Computed values

At the DFT-r2SCAN level, LaBiAl₂O₆ in Imm2, no. 44 shows a refractive index for polarisation parallel to the a-axis of 2.244, a refractive index for light polarized along the b axis of 2.232 and a n (E ∥ c) of 2.204.

According to r²SCAN and r²SCAN+rVV10, Ba₂SnS₄ in Ama2, no. 40 has a refractive index for polarisation parallel to the a-axis of 2.174, a refractive index for light polarized along the b axis of 2.125 and a n (E ∥ c) of 2.211.

At the DFT-r2SCAN level, Ag₂ZnScF₇ in Imm2, no. 44 shows a refractive index for polarisation parallel to the a-axis of 1.623, a refractive index for light polarized along the b axis of 1.611 and a n (E ∥ c) of 1.603.

According to DFT-r2SCAN, La₃AsO₆ in Cmc2₁, no. 36 has a refractive index for polarisation parallel to the a-axis of 2.022, a refractive index for light polarized along the b axis of 2.018 and a n (E ∥ c) of 1.979.

At the r²SCAN and r²SCAN+rVV10 level, MgBe₂Te₃ in Cc, no. 9 shows a refractive index for light polarized along the b axis of 2.507.

At the DFT-r2SCAN level, MgSnSb2 in I-42d shows an ordinary refractive index of 3.408 and a n (E ∥ c) of 3.525.

According to r²SCAN and r²SCAN+rVV10, orthorhombic GeS₂ in Fdd2, no. 43 has a refractive index for polarisation parallel to the a-axis of 2.235, a refractive index for light polarized along the b axis of 2.278 and a n (E ∥ c) of 2.081. Experiment gives it a refractive index of 2.3 (orthorhombic, single crystal, greatest principal value, yellow light) and a refractive index of 2.25 (orthorhombic, single crystal, least principal value, yellow light).

According to r²SCAN and r²SCAN+rVV10, Mg₂Cd₃Se₅ in I-4m2, no. 119 has an ordinary refractive index of 2.331 and a n (E ∥ c) of 2.315.

According to DFT-r2SCAN, ZnZrNb2O8 in P2 has a refractive index for light polarized along the b axis of 2.186, a refractive index for light polarized at θ = 54° from z and φ = 180° from x of 2.273 and a refractive index for light polarized at θ = 36° from z and φ = 0° from x of 2.332.

At the DFT-r2SCAN level, Mg₂AlSbO₆ in R3, no. 146 shows an ordinary refractive index of 1.838 and a n (E ∥ c) of 1.838.

According to DFT-r2SCAN, NaH₆TeO₆F in R3, no. 146 has an ordinary refractive index of 1.587 and a n (E ∥ c) of 1.614.

According to DFT-r2SCAN, SrLa₂ZrO₆ in R3, no. 146 has an ordinary refractive index of 2.039 and a n (E ∥ c) of 1.981.

At the r²SCAN and r²SCAN+rVV10 level, CdS in R3m shows an ordinary refractive index of 2.325 and a n (E ∥ c) of 2.335. As measured, CdS (P63mc) has a refractive index of 2.5 (at 589.3 nm, in the basal plane). As measured, CdS (greenockite, P63mc) has a refractive index of 2.529 (at 589 nm, along c).

According to r²SCAN and r²SCAN+rVV10, TeSe₂ in P2₁, no. 4 has a refractive index with the optical electric field parallel to the z axis of 2.793, a refractive index for light polarized along the b axis of 3.479 and a refractive index for polarisation parallel to the a-axis of 3.798.

According to r²SCAN and r²SCAN+rVV10, Ba₂GeTe₂F₂ in P-4m2, no. 115 has an ordinary refractive index of 2.682 and a n (E ∥ c) of 2.238.

According to r²SCAN and r²SCAN+rVV10, SnO in Pca21 has a refractive index for polarisation parallel to the a-axis of 2.488, a refractive index for light polarized along the b axis of 2.466 and a n (E ∥ c) of 2.504. In the lab, SnO (P4/nmm) shows a refractive index of 2.78 (at 589 nm).